[r2SCAN] Mg1 O24 Rh3 S6 in R3, No. 146: stiffness coefficient c15 = 5.6 GPa
[r2SCAN] Ca3 Ni1 Sr1 in Pm-3m, No. 221: CIE L* = 80, color coordinate a* = 4, yellowness (b*) = -4, CIELAB chroma = 5
[r2SCAN+rVV10] Cr1 K1 Te3 Zn1 in P2_1/m, No. 11: atomic volume = 29.5 Å³/atom
[r2SCAN] Tl3VO4 in Imm2: atomic volume = 19.7 Å³/atom
[r2SCAN] Au1 Ga1 Zr2 in P4/mmm, No. 123: enthalpy of formation = -0.58 eV per atom
[r2SCAN+SOC] ordered CoIn0.5Ga0.5 in P4/mmm, No. 123: magnetic anisotropy constant K = 0.57 MJ/m³, MAE = 0.096 meV per magnetic atom
[r2SCAN] ZrGe/Ge(111) metal-semiconductor junction: interfacial energy per unit area (γ_int) = 0.596 J/m2
[rVV10] C4H10N2O4 in P2_12_12_1, No. 19: atomic volume = 7.9 Å³/atom [measured: volume 8.11 Å³/atom (diffraction)]
[r2SCAN] Cr1 Ni1 Rh6 in P4/mmm, No. 123: rigidity modulus = 140 GPa, elastic modulus = 352 GPa, Poisson's ratio ν = 0.26, mass density = 11.3 g/cm^3, B = 242 GPa, universal anisotropy index (5G_V/G_R + K_V/K_R − 6) = 0.43
[OFR2] C8 Ge7 Nb1 in P3m1, No. 156: calculated band-gap energy = 0.00 eV
[r2SCAN] strontium thioaluminate in I422, No. 97: magnetic moment per atom = 0.00 μB per atom
[r2SCAN+U] Cr1 Cu1 O6 Sb1 in P4_2nm, No. 102, at T = 300 K: frequency below which phonons contribute 50% of κ_L = 91 cm-1, frequency below which phonons contribute 90% of κ_L = 215 cm-1